Calculated properties

La1 Zn2 in Imma was studied in the RPA on formation and cohesion (on r2SCAN's orbitals), where its formation energy by the RPA equals -0.35 eV per atom. Experiment gives it a formation enthalpy of -101.1 kJ/mol, or -0.3493 eV/atom (powder, 298 K, solution calorimetry in liquid tin).
Sc5Ir2Bi in I4/mcm was studied in the RPA on formation and cohesion (on r2SCAN's orbitals), where its formation energy by the RPA equals -0.74 eV per atom and its cohesive energy by the RPA equals 5.33 eV per atom.
titanium tin carbide MAX phase was studied in the RPA on formation and cohesion (on r2SCAN's orbitals) (remark: from hcp Ti and white Sn), where its formation energy by the RPA equals -0.79 eV per atom.
Al2 C3 Mg1 Si1 in Pnma was studied in the RPA on formation and cohesion (on r2SCAN's orbitals), where its formation energy by the RPA equals -0.24 eV per atom and its cohesive energy by the RPA equals 5.04 eV per atom.